r2SCAN+rVV10 predicts that cubic osmium monosilicide (Pm-3m, No. 221) has a density of 14.41 g/cm³, an energy above competing phases of 17 meV/atom, a cohesive energy of 7.06 eV/atom and a states at Fermi level of 0.13 per eV per atom. In experiments on OsSi (Pm-3m), the density is 13.98 g/cm³ (CsCl type).

HSE06 predicts that cubic Re1 S1 Te1 (F-43m, No. 216) has a theoretical least direct gap of 1.15 eV.

r2SCAN+rVV10 predicts that orthorhombic As2 Rb3 Sc1 (Ibam, No. 72) has a net moment of 0.0 μB/atom.

isotropic Eliashberg theory in PBEsol gives hexagonal In2 Pt3 Sr1 (P6mm, No. 183) a superconducting temperature by isotropic Eliashberg theory of 0.0 K.

r2SCAN+rVV10 predicts that orthorhombic Ni1 Si3 Y1 (Cmmm, No. 65) has a density of 4.77 g/cm³, an energy above competing phases of -16 meV/atom, a cohesive energy of 5.47 eV/atom and a states at Fermi level of 0.24 per eV per atom.

r2SCAN+rVV10 predicts that trigonal Cl2 P1 Sc2 (P-3m1, No. 164) has an exfoliation energy of 14.1 meV/Å².

r2SCAN predicts that orthorhombic O4 Sn1 Ti1 (Pnc2, No. 30) has a volume of 11 Å³/atom.

HSE06 gives tetragonal lanthanum niobate (I4<sub>1</sub>/amd, No. 141) a theoretical least direct gap of 5.85 eV. Experiment gives LaNbO4 (C2/c) an optical gap of 4.35 eV (from a fit that allows for excitons, at an unstated temperature, by diffuse reflectance, on a powder).

r2SCAN+U gives orthorhombic Mn2 O4 Pb1 (Ama2, No. 40) an energy of formation of -1.8 eV/atom.

r2SCAN gives hexagonal C4 Mo5 Si1 (P-6m2, No. 187) a net moment of 0.0 μB/atom.

vdW-DF3-opt2 gives rhombohedral As4 Ge3 Sb2 Te1 (R3m, No. 160) an energy of formation of 0.0 eV/atom.

HSE06 predicts that perovskite BiRhO<sub>3</sub> has a theoretical least direct gap of 1.99 eV and a theoretical band gap with spin-orbit coupling of 1.67 eV. As measured, it has a band gap of 1.3 eV (powder, diffuse reflectance).

r2SCAN gives tetragonal Be1 H1 P1 (P4/nmm, No. 129) a density of 1.69 g/cm³, an energy above competing phases of 67 meV/atom and a cohesive energy of 3.35 eV/atom.

r2SCAN predicts that tetragonal Al2 Li1 N4 P1 (I-42m, No. 121) has a shear modulus of 115 GPa and a Young's modulus of 287 GPa.

r2SCAN predicts that monoclinic B1 Li4 N5 (P2/m, No. 10) has a theoretical least direct gap of 2.81 eV.

r2SCAN predicts that tetragonal Fe1 Nb2 Si2 (P4/mbm, No. 127) has a net moment of 0.0 μB/atom.